{"compound": "NaAuBr4·2H2O", "space_group": "No. 62", "method": "r2SCAN+rVV10", "B/G": 2.63, "P-wave velocity V_P [km s⁻¹]": 2.47, "v_t [km s⁻¹]": 1.24, "average sound velocity [km s⁻¹]": 1.39, "Debye temperature (Θ_D) [K]": 158, "glass limit of κ_lat [W/m·K]": 0.40}
{"compound": "K2UTe3", "space_group": "C2/m", "method": "r2SCAN+rVV10", "B/G": 1.75, "P-wave velocity V_P [km s⁻¹]": 2.94, "v_t [km s⁻¹]": 1.68, "average sound velocity [km s⁻¹]": 1.86, "Debye temperature (Θ_D) [K]": 166, "glass limit of κ_lat [W/m·K]": 0.31}
{"compound": "YI3", "space_group": "R-3", "method": "r2SCAN+rVV10", "B/G": 1.62, "P-wave velocity V_P [km s⁻¹]": 2.18, "v_t [km s⁻¹]": 1.27, "average sound velocity [km s⁻¹]": 1.41, "Debye temperature (Θ_D) [K]": 120, "glass limit of κ_lat [W/m·K]": 0.22}
{"compound": "Ta2CrRu5B2", "space_group": "No. 127", "method": "r²SCAN", "remark": "metallic, and in good metals electrons carry most of the heat", "B/G": 1.80, "P-wave velocity V_P [km s⁻¹]": 6.35, "v_t [km s⁻¹]": 3.59, "average sound velocity [km s⁻¹]": 3.99, "Debye temperature (Θ_D) [K]": 509, "glass limit of κ_lat [W/m·K]": 1.4}
{"compound": "Ti2CoIr", "space_group": "No. 123", "method": "r²SCAN", "remark": "metallic, and in good metals electrons carry most of the heat", "B/G": 2.27, "P-wave velocity V_P [km s⁻¹]": 5.64, "v_t [km s⁻¹]": 2.97, "average sound velocity [km s⁻¹]": 3.32, "Debye temperature (Θ_D) [K]": 408, "glass limit of κ_lat [W/m·K]": 1.1}
{"compound": "Ca6Pt5Ag", "space_group": "No. 65", "method": "r²SCAN", "remark": "metallic, and in good metals electrons carry most of the heat", "B/G": 2.30, "P-wave velocity V_P [km s⁻¹]": 3.64, "v_t [km s⁻¹]": 1.91, "average sound velocity [km s⁻¹]": 2.14, "Debye temperature (Θ_D) [K]": 229, "glass limit of κ_lat [W/m·K]": 0.54}
{"compound": "ZnCoAl4O8", "space_group": "F-43m", "method": "r2SCAN+U", "B/G": 2.02, "P-wave velocity V_P [km s⁻¹]": 8.83, "v_t [km s⁻¹]": 4.82, "average sound velocity [km s⁻¹]": 5.38, "Debye temperature (Θ_D) [K]": 757, "glass limit of κ_lat [W/m·K]": 2.3}
{"compound": "TiSi2-type RuAl2", "method": "r²SCAN", "B/G": 1.60, "P-wave velocity V_P [km s⁻¹]": 7.35, "v_t [km s⁻¹]": 4.29, "average sound velocity [km s⁻¹]": 4.76, "Debye temperature (Θ_D) [K]": 592, "glass limit of κ_lat [W/m·K]": 1.5, "lab value": "Debye temperature = 520 K (orthorhombic TiSi2 type, ceramic, from elastic constants, ultrasonic pulse echo)"}
{"compound": "ScTi2Al3", "space_group": "No. 74", "method": "r²SCAN", "remark": "metallic, and in good metals electrons carry most of the heat", "B/G": 1.48, "P-wave velocity V_P [km s⁻¹]": 7.35, "v_t [km s⁻¹]": 4.38, "average sound velocity [km s⁻¹]": 4.85, "Debye temperature (Θ_D) [K]": 560, "glass limit of κ_lat [W/m·K]": 1.3}
{"compound": "Ag3GeP7", "space_group": "P21/m", "method": "r²SCAN", "B/G": 2.04, "P-wave velocity V_P [km s⁻¹]": 5.10, "v_t [km s⁻¹]": 2.78, "average sound velocity [km s⁻¹]": 3.10, "Debye temperature (Θ_D) [K]": 344, "glass limit of κ_lat [W/m·K]": 0.83}
{"compound": "La6SnS5", "space_group": "No. 12", "method": "r2SCAN+rVV10", "remark": "metallic, and in good metals electrons carry most of the heat", "B/G": 1.84, "P-wave velocity V_P [km s⁻¹]": 4.82, "v_t [km s⁻¹]": 2.71, "average sound velocity [km s⁻¹]": 3.01, "Debye temperature (Θ_D) [K]": 299, "glass limit of κ_lat [W/m·K]": 0.63}
{"compound": "Ti6Ge2Sb", "space_group": "P-62m", "method": "r²SCAN", "remark": "metallic, and in good metals electrons carry most of the heat", "B/G": 2.08, "P-wave velocity V_P [km s⁻¹]": 6.04, "v_t [km s⁻¹]": 3.27, "average sound velocity [km s⁻¹]": 3.65, "Debye temperature (Θ_D) [K]": 421, "glass limit of κ_lat [W/m·K]": 1.1}
{"compound": "YbBe13", "space_group": "Fm-3c", "method": "r²SCAN", "remark": "metallic, and in good metals electrons carry most of the heat", "B/G": 0.83, "P-wave velocity V_P [km s⁻¹]": 8.71, "v_t [km s⁻¹]": 5.93, "average sound velocity [km s⁻¹]": 6.46, "Debye temperature (Θ_D) [K]": 913, "glass limit of κ_lat [W/m·K]": 2.6}
{"compound": "manganese(II) orthophosphate", "space_group": "No. 14", "method": "r2SCAN+U", "B/G": 2.34, "P-wave velocity V_P [km s⁻¹]": 6.15, "v_t [km s⁻¹]": 3.21, "average sound velocity [km s⁻¹]": 3.59, "Debye temperature (Θ_D) [K]": 462, "glass limit of κ_lat [W/m·K]": 1.3}
{"compound": "Ca5Ag2Au", "space_group": "No. 140", "method": "r²SCAN", "remark": "metallic, and in good metals electrons carry most of the heat", "B/G": 2.75, "P-wave velocity V_P [km s⁻¹]": 3.45, "v_t [km s⁻¹]": 1.71, "average sound velocity [km s⁻¹]": 1.92, "Debye temperature (Θ_D) [K]": 187, "glass limit of κ_lat [W/m·K]": 0.41}
{"compound": "TiNi9Al2", "space_group": "No. 123", "method": "r²SCAN", "remark": "metallic, and in good metals electrons carry most of the heat", "B/G": 1.99, "P-wave velocity V_P [km s⁻¹]": 6.62, "v_t [km s⁻¹]": 3.63, "average sound velocity [km s⁻¹]": 4.05, "Debye temperature (Θ_D) [K]": 541, "glass limit of κ_lat [W/m·K]": 1.6}